Calculated properties

## Cu3S5Sc3Se [P31m]
GGA-PBEsol results
formation energy: -1.31 eV/atom

## Zr4N4BrClI2 [Ama2]
rev-vdW-DF2 results
formation energy: -1.79 eV/atom

## Ca2Rh12Si7 [P-6]
r²SCAN results
formation energy: -0.92 eV/atom

## Heusler MnCo2Si [Fm-3m]
LDA results
formation energy: -0.43 eV/atom
measured: formation enthalpy -169.6 kJ/mol (powder, 298 K, high-temperature direct synthesis calorimetry)